DFT results

| Crystal | Space group | Case | Method | Remark | Result | expt. |
|---|---|---|---|---|---|---|
| CaCuP | P6_3/mmc | positive charge carriers (holes) | r2SCAN+SOC | The undoped crystal's own electrons and holes change the coefficient by 10 μV/K or more up to 10¹⁹ per cm³ at 300 K, up to 10²⁰ at 600 K and up to 10²⁰ at 900 K, and the second set's often at heavier doping and lower temperature too. Those values hang on the overlap, and on giving electrons and holes the same relaxation time. r2SCAN can close a real gap. HSE06 gives these bands a gap of 0.40 eV | thermopower at 600 K for a doping level of 1e+18 cm⁻³ 22 μV K⁻¹; thermopower at 600 K for a doping level of 1e+19 cm⁻³ 28 μV K⁻¹; thermopower at 600 K for a doping level of 1e+20 cm⁻³ 70 μV K⁻¹ | - |
| PdB2S4O16 | P-1 | - | r2SCAN+rVV10 and r2SCAN | - | band center of the strongest IR absorption 976 cm⁻¹; intensity of the strongest IR band 4863 km/mol; combined IR intensity of all vibrational modes 18729 km/mol; maximum polar LO phonon wavenumber 1418 cm⁻¹ | - |
| CuHg2AlS4 | I-4 | - | r2SCAN | - | band center of the strongest IR absorption 412 cm⁻¹; intensity of the strongest IR band 1104 km/mol; combined IR intensity of all vibrational modes 2862 km/mol; maximum polar LO phonon wavenumber 448 cm⁻¹ | - |
| Ti2V2C3 | I4/mmm | - | PBEsol | - | mean density of states in a window of roughly ±0.2 eV centred on E_F 0.622 states/eV per atom; G_VRH 144.7 GPa; polycrystalline Young's modulus (Hill) 363.6 GPa; elastic modulus C11 519.2 GPa; elastic modulus C12 132.8 GPa; elastic modulus C13 107.8 GPa | - |
| cupric selenite (CuSeO3) | P2_1/m | - | HSE06 | - | calculated min. direct gap 3.56 eV | - |
| TeAsBr | P3m1 | - | r2SCAN+D3(BJ) | - | calculated bandgap energy 1.1 eV | - |
| TaNi2Ru | I4/mmm | - | r2SCAN | - | unscreened Drude plasma energy 3.68 eV; smallest principal value of unscreened ħω_p 3.59 eV; energy of the lowest-lying plasmon 16.60 eV; opaque-surface solar absorptance α_sol 40 %; fraction of daylight transmitted by a 10-nm-thick film 13 %; width of the photon-energy range with hyperbolic dispersion 0.00 eV | - |
| Sc4In3Al(100) | P4/mmm | top layer 4 Sc, then In3Al and, on the other side, top layer In3Al, then 4 Sc | r2SCAN | - | average surface energy 1.43 J/m^2; half the trace of the mean surface stress tensor (tensile positive) 0.7 N/m | - |
| Sr2BeAs2 | Cmc21 | - | PBEsol | - | mean density of states in a window of roughly ±0.2 eV centred on E_F 0.090 states/eV per atom; G_VRH 26.39 GPa; polycrystalline Young's modulus (Hill) 65.92 GPa; VRH Poisson's ratio 0.249; longitudinal wave velocity of the polycrystalline aggregate 4.277 km/s; v_t (polycrystal) 2.473 km/s | - |
| antifluorite dimagnesium silicide | - | Gd substituting for Mg (GdMg) | HSE06 | further charges may be stable; 4f levels left out | (+1/0) level relative to the valence band maximum 0.56 eV; donor ionization energy (+1/0) 0.00 eV | - |
| GaAl3N4 | P-43m | Si substituting for Ga (SiGa), Δμ at the growth limit of lowest defect ΔH_f | r2SCAN with HSE06 band edges | - | formation energy (E_F = E_g/2) -0.48 eV | - |
| KFeO2 | Pbca | - | r2SCAN+U shifted to the HSE06 gap | - | refractive index n (λ → ∞) 1.83; high-frequency dielectric constant ε_∞ 3.36; refractive index at a wavelength of 589 nm 1.88; Δn(λ → ∞) 0.008; refractive-index anisotropy at 589 nm 0.009; Abbe no. 22 | - |
| Pt2PdSn | P4/mmm | - | r2SCAN | - | imaginary part of the interband dielectric function at 0.5 eV 13; imaginary part of the interband dielectric function at 0.75 eV 19; imaginary part of the interband dielectric function at 1 eV 26; imaginary part of the interband dielectric function at 1.25 eV 34; imaginary part of the interband dielectric function at 1.5 eV 45; imaginary part of the interband dielectric function at 2 eV 40 | - |
| ScCoIr2B2 | Cccm | +2% biaxial strain parallel to (010) | GAM | - | mean density of states in a window of roughly ±0.4 eV centred on E_F 0.507 states/eV per atom; total energy per atom referenced to zero strain 12.37 meV atom⁻¹; average in-plane normal stress (+ tensile, − compressive) 8.286 GPa | - |
| Y2NiRh3Ge4 | P-4m2 | - | r2SCAN | - | Ni atomic magnetic moment μ(Ni) 0.52 μ_B | - |
| ScSe on GaAs(001) | - | - | r2SCAN | - | γ_int 0.26 J/m^2 | - |
| MgAu3 | I4/mmm | - | r2SCAN | - | density of states at the Fermi level 0.24 per eV per atom | - |
| Y2AgAu4Al3 | P-4m2 | - | r2SCAN | - | ρλ figure of merit along the worst transport axis 24.2 ×10⁻¹⁶ Ω m² | - |
| Cu3Au-type Pt3In | - | uniaxial strain ∥ [111]: +0.75% | PBEsol | without LO-TO splitting | highest-frequency Γ mode without LO–TO splitting 186 cm⁻¹ | - |
| Ni3Ga contact to SiGe(001) | - | - | r2SCAN | - | γ_int 0.36 J/m^2 | - |
| Fe5Co2 | I4/mmm | - | r2SCAN | - | electric field gradient V_zz at Co -0.41 ×10²¹ V/m²; Co-site field-gradient asymmetry parameter 0.00; absolute value of the nuclear quadrupole coupling constant of cobalt 4.21 MHz; max. NQR freq. (Co) 0.902 MHz | - |
| cuprous hydride (CuH) | P6_3mc | - | r2SCAN | - | mean atomic volume 8 Å³ per atom | volume = 8.36 Å³/atom (diffraction) |
| K3TeCl | P2_1/m | - | r2SCAN+rVV10 | - | calculated min. direct gap 1.83 eV; calculated E_gap with SO coupling 1.77 eV | - |
| PdGa2O5 | C2/m | - | r2SCAN+rVV10 | - | magnetic moment per atom 0.0 μB/atom | - |